Simulation summary

Q: What does DFT (r2SCAN) give for Hf2BiS (P-6m2)?
A: The ρ_calc is 12.04 g/cm^3, the cohesive energy is 5.27 eV/atom and the N(E_F) is 0.567 per eV per atom.

Task: estimate the DFT (r2SCAN) result for Fe2 Si2 Th1 (Fmmm) (spin-restricted).
Answer: ρ_calc 8.43 g/cm^3, cohesive energy 5.17 eV/atom and N(E_F) 1.081 per eV per atom

Task: estimate the PBEsol result for Si: silicon with 1 Pt and 3 H added, in charge state +1, structure 6b11bf.
Answer: net change in energy since the start -0.54 eV

Task: estimate the DFT (r2SCAN) result for wurtzite AlP.
Answer: ρ_calc 2.34 g/cm^3, E_hull (compound itself excluded from the hull) 5 meV atom⁻¹ and cohesive energy 4.23 eV/atom
As measured, AlP (F-43m) has a density of 2.42 g/cm³ and a cohesive energy of 4.21 eV per atom (atomisation enthalpy).

Task: estimate the DFT (r2SCAN) result for Na3NbO4 (C2/m).
Answer: E_f -2.36 eV/atom

Task: estimate the PET-OMAD-S (machine-learned potential) result for C4 Ta1 Ti3 (Pm-3m).
Answer: cell volume per atom 10.2 Å3/atom

Task: estimate the hybrid DFT (HSE06) result for Br1 Se1 W1 (R3m).
Answer: calculated direct band gap 1.84 eV

Task: estimate the DFT (PBEsol) result for rock-salt ScS (+1.5% uniaxial strain parallel to [110]).
Answer: density of states N(E) averaged over approximately E_F ± 0.2 eV 0.507 states/eV per atom, Fermi velocity averaged over the Fermi surface 7.441 10⁵ m/s, directionally averaged bare plasma frequency 6.710 eV, orientation-averaged ρλ product 8.616 10⁻¹⁶ Ω m², energy relative to the unstrained structure 1.521 meV atom⁻¹ and uniaxial stress σ (positive in tension) 1.815 GPa

Task: estimate the PBE+rVV10L result for CaTi2O5 (Pmmn) (at 10 GPa).
Answer: hole effective mass m_h* harmonically averaged over directions 2.041 m_e

Task: estimate the DFT (r2SCAN) result for Nb2Ni3Sb3 (Imm2).
Answer: total magnetic moment per atom 0.00 μ_B/atom

Task: estimate the PET-OMAD-S (machine-learned potential) result for Ge1 Si1 (Pmma) ((010) plane strained biaxially by -1%).
Answer: lowest zone-centre optic mode frequency (negative when imaginary) 90.72 cm^-1

Q: What does PBE+U give for Cr2 Mn1 O5 (P-1)?
A: The E_f is -2.09 eV/atom.

Q: What does DFT (PBEsol) give for Ga3 Pt2 (P-3m1) (at the lattice parameters of Pt2Al3)?
A: The ρ_ph(300 K) in the ab plane is 12.52 μΩ cm, the phonon contribution to the c-axis resistivity at 300 K is 26.44 μΩ cm, the electron-phonon coupling constant λ is 0.371 and the mean free path l_e of conduction electrons at 300 K is 11.68 nm.

Q: What does DFT (PBEsol) give for fluorite-type SrF2 ((001) plane strained biaxially by -2.4%)?
A: The lowest zone-centre optic mode frequency (negative when imaginary) is 231.6 cm^-1, the isotropic average of the lattice thermal conductivity tensor at 300 K is 11.86 W m⁻¹ K⁻¹, the lattice thermal conductivity perpendicular to the c axis at 300 K is 11.92 W m⁻¹ K⁻¹, the c-axis lattice thermal conductivity at 300 K is 11.74 W m⁻¹ K⁻¹ and the orientation-averaged phonon thermal conductivity at 300 K for isotopically pure material is 11.88 W m⁻¹ K⁻¹.
In the lab, unstrained SrF2 (Fm-3m) shows a thermal conductivity of 9.035 W/(m K) (300 K). In the lab, unstrained SrF2 (cubic, Fm-3m) shows a thermal conductivity of 8.3 W/(m K) (single crystal, 300 K).

Task: estimate the DFT (PBEsol) result for Al1 In1 N2 (R-3m) (+2.25% shear, axes [1-100] and [0001]).
Answer: bulk modulus K 214 GPa

Q: What does DFT (PBE) give for a sheet of Pt3SeS5 (+2.25% biaxial strain in its plane) (remark: doubtful)?
A: The VBM depth below vacuum is 6.30 eV.